First-principles data

| Crystal | Space group | System | Method | Remark | Result | experiment |
|---|---|---|---|---|---|---|
| BaSrCu2 | P6_3mc | - | r2SCAN+rVV10 | - | orbital-resolved DOS at EF for Ba 5d (eV⁻¹ per Ba atom) 0.61; orbital-resolved DOS at EF for Sr 4d (eV⁻¹ per Sr atom) 0.50; orbital-resolved DOS at EF for Cu 3d (eV⁻¹ per Cu atom) 0.042 | - |
| Hf2Be17 | P6_3/mmc | - | r²SCAN | - | real part of the dielectric function at 633 nm 1.9; imaginary part of the relative permittivity at 633 nm 20 | - |
| La3Zr3Pd8 | R3 | keeping the La3Y3Pd8 lattice | TASK | - | density of states N(E) averaged over approximately EF ± 0.4 eV 0.591 states/eV per atom | - |
| MnAu3 | I4/mmm | - | r²SCAN | - | electronic DOS at the Fermi energy 0.26 per eV per atom | - |
| BaFe4As12 | Im-3 | - | r²SCAN | - | formation enthalpy -0.26 eV/atom | - |
| Mg3Ag2Al | Fd-3m | - | r²SCAN | - | electronic DOS at the Fermi energy 0.28 per eV per atom | - |
| Sc6MgZr | P4/mmm | - | r²SCAN | - | volume per atom 24.5 Å³/atom | - |
| Ga0.25Al0.75N/Ga0.5625Al0.4375N interface (substrate: GaN(0001)) | - | - | HSE06 + SOC | this method failed a lab check: barrier for holes | valence band lineup (Ga0.25Al0.75N measured from Ga0.5625Al0.4375N) -0.133 eV | - |
| Cu2Sb-type MnAlGe | P4/nmm | +1% biaxial strain in the (110) plane | r²SCAN | - | density of states N(E) averaged over approximately EF ± 0.2 eV 0.340 states/eV per atom; spin polarization near the Fermi level 46.88 %; highest spin moment of any atom 2.663 μB; total energy per atom referenced to zero strain 2.732 meV/atom; mean in-plane normal stress in the tension-positive convention 2.672 GPa | unstrained MnAlGe (Cu2Sb type, P4/nmm): ordered moment 1.7 μB (for Mn, M(I) site) |
| CsK2Np3S8 | Pc | - | r2SCAN+rVV10 | - | density of states effective mass for electrons 3.7 m_0; NC (300 K) 1.8e+20 cm⁻³; separation between the lowest conduction band and the next one of the same spin 0.00 eV; energy of the opposite-spin conduction band minimum above the CBM 1.03 eV; effective mass (holes) 5.5 m_0; DOS effective mass m*_DOS (holes) 2.4 m_0 | - |
| MgH2 | Cmce | (001) surface | r2SCAN+rVV10 | - | surface ionization potential 6.80 eV | - |
| LiTaRuSi | F-43m | - | r2SCAN shifted to the HSE06 gap | - | absorption coefficient at 589 nm from direct transitions 0.00 per μm; ideal solar cell efficiency for a 0.5 μm thick absorber with direct absorption only 7.1 % | - |
| Sc3MgAu4 | R-3m | - | r²SCAN | - | orbital-resolved DOS at EF for Sc 3d (eV⁻¹ per Sc atom) 0.75; orbital-resolved DOS at EF for Au 5d (eV⁻¹ per Au atom) 0.075 | - |
| bixbyite Y2O3 | - | Y-site As, crystallographic site 8a located at 0, 0, 0 | DD-RSH-CAM | - | ε(0/2+) − Ev 3.45 eV; Ec − ε(0/2+) 3.61 eV; ε(2-/0) − Ev 5.56 eV; Ec − ε(2-/0) 1.49 eV | - |
| Ta3Ca deposited on SiO2 | - | - | r²SCAN | a learned potential made the glass | metal gate effective work function 3.10 eV; Φm,vac (separated metal slab) 2.65 eV; ideal work of separation with unrelaxed surfaces 2.18 J/m² | - |
| Sr5Fe4MoO15 | C2/m | - | r2SCAN+U shifted to the HSE06 gap | - | calculated E_onset − Eg 0.12 eV; E_onset (direct absorption, α = 10/μm) 0.93 eV; absorption coefficient at 589 nm from direct transitions 17 per μm; ideal solar cell efficiency for a 0.5 μm thick absorber with direct absorption only 18.6 % | - |
| Cs2TlCuF6 | Fm-3m | - | r²SCAN | - | density of states effective mass for electrons 18 m_0; NC (300 K) 1.9e+21 cm⁻³; separation between the lowest conduction band and the next one of the same spin 0.00 eV; effective mass (holes) 0.55 m_0; DOS effective mass m*_DOS (holes) 1.2 m_0; Nv at room temperature 3.3e+19 cm⁻³ | - |
| BiGa2SbO8 | Cmmm | - | r2SCAN shifted to the HSE06 gap | - | static refractive index n(0) 2.13; high-frequency relative permittivity 4.53; n(589 nm) 2.26; long-wavelength birefringence 0.167; birefringence Δn at 589 nm 0.170; E_onset (direct absorption, α = 1/μm) 2.32 eV | - |
| TaNbNiPt | P4mm | - | r²SCAN | - | worst-axis resistivity scaling figure of merit ρ0 × λ 17.9 ×10⁻¹⁶ Ω m² | - |
| Rb3Mn2SnCl9 | P-3m1 | - | r2SCAN+U+rVV10 | - | first-neighbor distance r(Mn–Cl) 2.50 angstrom; first-neighbor distance r(Sn–Cl) 2.75 angstrom; first-neighbor distance r(Rb–Cl) 3.62 angstrom | - |
| Cu2In2Se3S | C2 | S vacancy, optimal growth conditions for forming the defect | r2SCAN with HSE06 band edges | further charges may be stable | defect formation energy E^f for a mid-gap Fermi level 1.22 eV | - |
| Li2O2 | Immm | - | r²SCAN | has imaginary modes; without LO-TO splitting | highest-frequency Γ mode without LO–TO splitting 906 1/cm | Li2O2 (P63/mmc): highest zone-centre phonon 790 cm⁻¹ (powder, Raman) |
| Sn2BiSbTe5 | R3m | - | rVV10 | - | lowest Γ-point phonon frequency excluding acoustic modes (imaginary reported as negative) 22.34 1/cm | - |
| D8m W5Si3 | - | - | r²SCAN | - | second-order elastic constant C11 506 GPa; second-order elastic constant C12 210 GPa; second-order elastic constant C13 179 GPa; second-order elastic constant C33 454 GPa; second-order elastic constant C44 114 GPa; second-order elastic constant C66 161 GPa | - |
| Sr2EuSbO6 | R-3 | - | r²SCAN | - | density of states effective mass for electrons 4.7 m_0; NC (300 K) 2.6e+20 cm⁻³; separation between the lowest conduction band and the next one of the same spin 3.67 eV; energy of the opposite-spin conduction band minimum above the CBM 3.43 eV; effective mass (holes) 3.4 m_0; DOS effective mass m*_DOS (holes) 4.4 m_0 | - |
| Hf2BBi | P63/mmc | - | r²SCAN | - | worst-axis resistivity scaling figure of merit ρ0 × λ 16.3 ×10⁻¹⁶ Ω m² | - |
| Na2Zr(OH)6 | R3 | - | r2SCAN+rVV10 | - | low-frequency dielectric constant 18.8 | - |
| MnMoN2 | P6_3/mmc | - | r²SCAN | - | energy above hull (E_hull) 0.0 meV/atom; cohesive energy 5.26 eV/atom; ρ 7.45 g/cm3 | - |
| NaCd2 | P6/mmm | (11-22) surface | r2SCAN+rVV10 | - | electron work function 3.26 eV | - |
| C10H10Br2N2O3 | P-1 | - | r2SCAN+rVV10 | - | second-order elastic constant C24 0.2 GPa; second-order elastic constant C25 -0.3 GPa; second-order elastic constant C26 -1.9 GPa; second-order elastic constant C34 2.5 GPa; second-order elastic constant C35 -4.5 GPa; second-order elastic constant C36 0.4 GPa | - |
| La3Ta2N6 | I4/mmm | - | r²SCAN | - | ρ 8.57 g/cm3; energy relative to competing phases -148 meV/atom; cohesive energy 6.76 eV/atom; D(EF) 0.16 per eV per atom | - |
| K2ZnPd2O6 | C2/m | - | r²SCAN | - | valence-band separation Ev1 − Ev2 0.00 eV | - |